{"formula": "monoclinic Rb2H3PO8Se", "sg": "No. 7", "case": "conduction electrons", "xc": "r2SCAN+SOC", "highest power factor over relaxation time (300 K) [×10¹⁰ W/(m K² s)]": 3.3, "highest power factor over relaxation time (600 K) [×10¹⁰ W/(m K² s)]": 8.8, "highest power factor over relaxation time (900 K) [×10¹⁰ W/(m K² s)]": 14}
{"formula": "zircon erbium orthovanadate", "lab value": "bulk modulus 134 GPa (single crystal, single-crystal XRD in helium)", "xc": "r²SCAN", "bulk modulus [GPa]": 150}
{"formula": "Y4AgZn3", "sg": "P4/mmm", "xc": "r²SCAN", "volume [Å³/atom]": 22.9}
{"formula": "orthorhombic CsTe", "sg": "No. 55", "xc": "GLLB-SC", "calculated smallest direct gap [eV]": 2.230}